First-principles data

[r2SCAN+U] orthorhombic MgMnO4Sc [Imma]: formation energy = -2.95 eV per atom
[r2SCAN+rVV10] hexagonal ordered HfI1.5Br1.5 [P-62m]: electron density of states mass = 2.8 m_e, effective density of conduction states at 300 K = 1.2e+20 per cm³, distance to the next conduction band = 0.26 eV, hole mass = 0.27 m_e, hole density of states mass = 3.3 m_e, effective density of valence states at 300 K = 1.5e+20 per cm³
[r2SCAN] orthorhombic CuLa2PtSn4 [Amm2], (001)-oriented surface, terminated by a half-occupied layer of Sn over La: work function = 4.09 eV
[r2SCAN] rhombohedral Ga2O6SnSr [R-3], 300 K: lattice thermal conductivity (a) = 7.5 W/(m K), lattice thermal conductivity (b) = 7.5 W/(m K), lattice thermal conductivity (c) = 3.7 W/(m K)
[r2SCAN] CeMg2Rh3 [P-3m1]: nearest neighbours (Mg–Rh) = 2.65 Å, nearest neighbours (Ce–Rh) = 2.76 Å
[r2SCAN] Cu2ZnF8 [P21/c], at 300 K: median speed (heat carriers along the worst direction) = 1.4 km/s, median lifetime (heat carriers along the worst direction) = 4.9 ps
[PBEsol] tetragonal BiSbSc2Zr2 [I4mm]: volume = 22.8 Å³ per atom
[r2SCAN] monoclinic AmS2 [P21/c]: states at Fermi level with spin-orbit coupling = 1.04 per eV per atom
[r2SCAN+U] rhombohedral Mn2O6SnZr [R3]: magnetic moment = 0.00 μB per atom
[PBEsol] orthorhombic AgLa2Mg4Pt [Amm2], point defect V(La)^0 (next to 3 Ag and 10 Mg), 32-atom supercell, referenced to the pure elements: formation energy = 1.96 eV
[r2SCAN+U] triclinic CoO3V [P-1]: mean Bader charge (Co) = 1.44 e, mean Bader charge (V) = 2.18 e, mean Bader charge (O) = -1.21 e
[r2SCAN+rVV10 with HSE06 band edges] NbTe2 (10-1) (C2/m)/AgAlTe2 (110) (I-42d) (remark: this method failed a lab check: a barrier's change between two metals on one substrate): electron barrier = 1.27 eV, hole barrier = 0.692 eV
[r2SCAN] orthorhombic CdCuF6K [Imma]: formation energy = -2.29 eV per atom
[r2SCAN+rVV10] Rb3LiTh2Te6 [C2/m]: nearest neighbours (Th–Te) = 3.14 Å, nearest neighbours (Li–Te) = 3.18 Å, nearest neighbours (Rb–Te) = 3.61 Å
[r2SCAN+U] monoclinic Ca2NiO6Ta [P21/m]: states at the Fermi level = 0.17 per eV per atom
[LDA] triclinic Ag2GeP6Si2Sn [P1], P1-type order, 50% pairs of dissimilar atoms (remark: doubtful: it includes the strain energy of another functional's geometry): formation energy = -0.04 eV per atom
[r2SCAN] TiW4 [R-3m], on the lattice of TiTa4: lowest optical phonon at the zone centre (negative if imaginary) = 131.8 cm⁻¹
[CHGNet 0.3.0 (machine-learned potential)] orthorhombic Au3InSb2 [Cmcm]: volume = 23.9 Å³ per atom
[r2SCAN+rVV10] amorphous Al47Si35Ti11Ba7 oxide (remark: a learned potential made the glass; this method failed its lab check; its conductivities tend to be low): Allen-Feldman thermal conductivity at 300 K = 0.940 W/(m K), thermal diffusivity at 300 K = 0.461 mm²/s
[r2SCAN+rVV10 with HSE06 band edges] monoclinic ordered Cs0.4Rb0.6Br [C2/m], point defect Cs(i), growth conditions giving the lowest defect formation energy: formation energy with Fermi level at valence band top (charge +1) = -3.33 eV, formation energy with Fermi level at valence band top (charge 0) = 1.66 eV
[HSE06] monoclinic C7H7N5S [C2/c]: theoretical least direct gap = 3.20 eV, theoretical band gap with spin-orbit coupling = 3.20 eV
[r2SCAN] SrSe3 [P-421m] (remark: signs depend on the cell's orientation): second-harmonic coefficient (d14) = -8.32 pm/V
[r2SCAN] AlB2-type B2Hf [P6/mmm] (remark: doubtful: two programs disagree under PBEsol): extinction coefficient at 589 nm = 3.015, refractive index at 193 nm = 1.995, extinction coefficient at 193 nm = 1.815
[r2SCAN] Dy4RhCd [F-43m]: unscreened plasma energy of free electrons = 1.61 eV, lowest plasmon = 12.27 eV, sunlight absorbed by an opaque piece = 42 %, daylight through a 10 nm film = 21 %, mean interband ε2 from 800 to 2500 nm = 40
[r2SCAN] orthorhombic AuF2O2Ta [Cmmm]: formation energy = -2.36 eV per atom
[r2SCAN] triclinic Ag2Cl6LiZn [P1]: states at the Fermi level = 0.31 per eV per atom
[G0W0@HSE06] monoclinic CaO6Si2V [C2/c]: least direct gap within one spin by G0W0 from HSE06 = 4.48 eV, splitting of the conduction edge between the spins by G0W0 from HSE06 = 0.00 eV, band gap by G0W0 from HSE06 = 4.47 eV, splitting of the valence edge between the spins by G0W0 from HSE06 = 0.00 eV
[r2SCAN] Y5BS4 [I4/m]: shear modulus = 63.9 GPa, Young's modulus = 156 GPa, Poisson ratio = 0.22, density = 4.62 g/cm³, hydrostatic bulk modulus = 92.1 GPa, universal anisotropy index = 0.54
[r2SCAN+rVV10] I-42m Zr3GeO8(001) on Fm-3m TiC(100) (remark: this method missed its lab check): static permittivity of the film along the normal = 15.7
[DD-RSH-CAM] 3R-MoSe2, +0.5% strain applied along the [1-100] axis: theoretical band gap = 1.44 eV; vs measured: MoSe2 (3-layer polytype, R3m): optical gap = 1.51 eV (nanostructure, 2 layers, photoluminescence)
[r2SCAN] hexagonal CaGaLa [P63/mmc]: formation energy = -0.52 eV per atom
[r2SCAN] Sc4Co2CuZn [R-3m]: elastic constant (C11) = 162 GPa, elastic constant (C12) = 58.5 GPa, elastic constant (C13) = 50.2 GPa, elastic constant (C33) = 171 GPa, elastic constant (C44) = 44.6 GPa, elastic constant (C14) = -11.1 GPa